Calculated properties

La3NiBi [Pnma] by r2SCAN+rVV10 => main component Vzz of the EFG tensor at Ni 19.4 ×10²¹ V/m², EFG asymmetry parameter η at the Ni site 0.19, magnitude of the Ni quadrupole coupling constant 76.0 MHz, highest NQR transition frequency for Ni 38.2 MHz, main component Vzz of the EFG tensor at Bi -8.98 ×10²¹ V/m², EFG asymmetry parameter η at the Bi site 0.76
WN(0001) [P-6m2] covered by HfMo2(111) [Fd-3m] by r2SCAN+rVV10 => work of separation 6.29 J/m², shortest nearest-neighbor distance across the interface 2.58 Å, contact potential difference (CPD) -0.291 eV
Be13SnTe14 [P3m1] by r2SCAN+rVV10 => computed electronic band gap 0.72 eV
ordered Mg0.5Cd0.5Te (010) surface [C2/m], t_film = 8.4 Å by PBEsol => surface EA 4.65 eV
K2CdHfS4 [P2/m] by r²SCAN => electron effective mass mn* (density of states) 1.6 m₀, CB effective density of states at room temperature 5e+19 per cm³, gap to the next-higher conduction band 0.95 eV, hole effective mass 0.71 m₀, valence band DOS mass 1.1 m₀, effective density of states for holes at room temperature 3e+19 per cm³
MgIr5 [R32] by r²SCAN => nearest-neighbour Ir–Ir distance 2.66 Å, nearest-neighbour Mg–Ir distance 2.71 Å
LiSr2RuO6 [P21/c] by HSE06 => largest unsigned sphere-projected magnetic moment among ruthenium sites 0.53 μ_B
SrCdGe [Pnma] by r2SCAN+SOC (remark: The undoped crystal's own electrons and holes change the coefficient by 10 μV/K or more up to 10²⁰ per cm³ at 300 K, up to 10²⁰ at 600 K and up to 10²¹ at 900 K, and the second set's often at heavier doping and lower temperature too. Those values, of which some even have their sign reversed, hang on the overlap, and on giving electrons and holes the same relaxation time. r2SCAN can close a real gap. HSE06 gives these bands no gap) => σ/τ at zero doping and T = 300 K 21 ×10¹⁸ per Ω m s, σ/τ at zero doping and T = 600 K 26 ×10¹⁸ per Ω m s, σ/τ at zero doping and T = 900 K 32 ×10¹⁸ per Ω m s
CaFe2O4-type BaLa2O4, point defect Mg_La, 4c (0.07, 0.25, 0.89) by HSE06 => ε(−1/+1) − Ev 0.96 eV, Ec − ε(−1/+1) 3.59 eV
KCdPO4 [Cmcm] by r²SCAN => average Bader volume of K 16.4 Å3, average Bader volume of Cd 15.6 Å3, average Bader volume of P 2.8 Å3, average Bader volume of O 14.7 Å3
Zr2Ni6Cu [C2/m] by r²SCAN => G 78.0 GPa, modulus of elasticity 206 GPa, transverse contraction ratio 0.32, calculated density 8.64 g/cm^3, bulk modulus B 190 GPa, elastic anisotropy (universal index) 0.40
BaNiO3-type BaTiS3 by r²SCAN (remark: has imaginary modes) => lowest phonon frequency ω_min (imaginary shown as negative) -162 cm⁻¹
Cs2TlIn3I6 [C2/m] by r2SCAN+rVV10 => average partial charge on cesium by Bader partitioning 0.80 e, average partial charge on thallium by Bader partitioning 0.59 e, average partial charge on indium by Bader partitioning 0.62 e, average partial charge on iodine by Bader partitioning -0.67 e
C17H14Cl2O4 [P-1] by r2SCAN+rVV10 => formation energy from the elements -0.24 eV per atom
LuCuSnS3 [P21/m] by HSEsol => computed min. direct gap 2.342 eV
Sr4GeP [P4/mmm] by r²SCAN => ε1 at 633 nm 8.6, imaginary permittivity ε″ at 633 nm 5.7
LaFeNiAs2 [I-4m2] by r²SCAN (remark: metallic, and in good metals electrons carry most of the heat) => B/G 2.36, speed of sound (longitudinal) 4.48 km s⁻¹, shear-wave speed cs 2.33 km s⁻¹, mean sound velocity vm 2.61 km s⁻¹, Debye temperature (ΘD) 295 K, κL,min 0.74 W/(m K)
Ba2Au3Zn4Al [P-4m2] by r²SCAN => density of states at the Fermi level 0.51 per eV per atom
LaGa6Zn [P4/mmm] by HSE06 => formation energy from the elements -0.36 eV per atom
η-Nb3Fe3N [Fd-3m] by r²SCAN => nearest-neighbour Nb–N distance 2.16 Å, nearest-neighbour Fe–Fe distance 2.45 Å
FeGa2GeO6 [C2/c] by r2SCAN+U shifted to the HSE06 gap => computed absorption onset energy minus bandgap 2.10 eV, direct absorption edge (α = 10 μm⁻¹) 4.62 eV, α at 589 nm (direct transitions only) 0.037 per μm, photovoltaic efficiency limit of a 0.5 μm film from direct optical transitions 1.9 %
ZrB12 [Fm-3m] by r2SCAN0 => lattice parameter a 7.365 Å; vs measured: a = 7.408 Å
Be4Si2O7(OH)2 [Cmc21], p-type carriers by r2SCAN+SOC => 900 K Seebeck coefficient when doped to 1e+18 carriers per cubic centimeter 838 μV K⁻¹, 900 K Seebeck coefficient when doped to 1e+19 carriers per cubic centimeter 639 μV K⁻¹, 900 K Seebeck coefficient when doped to 1e+20 carriers per cubic centimeter 441 μV K⁻¹, 900 K Seebeck coefficient when doped to 1e+21 carriers per cubic centimeter 244 μV K⁻¹
Chevrel-phase NaMo6Se8 by r²SCAN => G 16 GPa, modulus of elasticity 42 GPa
HfGeS [P4/nmm] by PBEsol+SOC => Drude plasma frequency in the a direction 3.6 eV, Drude plasma energy ħω_p in the c direction 1.3 eV
amorphous Al0.57Ca0.43O1.285 by r2SCAN+rVV10 (remark: a learned potential made the glass) => ε∞ 2.87, static permittivity εs 9.96
Ce2VWN6 [P21/c] by r²SCAN => unscreened Drude plasma energy 2.80 eV, smallest principal Drude plasma energy ħω_p 2.69 eV, lowest volume plasmon energy Ep 14.05 eV, absorptance averaged over the solar spectrum in the opaque limit 55 %, luminous transmittance T_lum for a 10 nm thin film 26 %, width of the photon-energy range with hyperbolic dispersion 0.00 eV
LiAgPa2O6 [R3] by r2SCAN+SOC => hole-band spin splitting 87 meV, linear-in-k valence-band spin-splitting parameter 0.34 eV Å, conduction-band spin splitting 5 meV, conduction-band spin-splitting constant α 0.10 eV Å
Y2NBi [P4/nmm], ε_biax = +2% in the (110) plane by optB86b-vdW => computed electronic band gap 0.00 eV
Ba3Bi4O12 [Im-3m] by r²SCAN => G 73.8 GPa, modulus of elasticity 184 GPa, transverse contraction ratio 0.25, calculated density 7.63 g/cm^3, bulk modulus B 122 GPa, elastic anisotropy (universal index) 0.25
Ba2Ir2Zn [Immm] by PBEsol => lowest ω_opt(Γ) (< 0 if imaginary) 41.66 cm⁻¹, electron-phonon mass enhancement parameter λ 0.914, average distance an electron travels between collisions at room temperature 4.238 nm
PrDyO2(OH)2 [Pm] by r²SCAN => electron effective mass mn* (density of states) 0.53 m₀, CB effective density of states at room temperature 9.6e+18 per cm³, gap to the next-higher conduction band 0.70 eV, hole effective mass 2.1 m₀, valence band DOS mass 2.3 m₀, effective density of states for holes at room temperature 8.7e+19 per cm³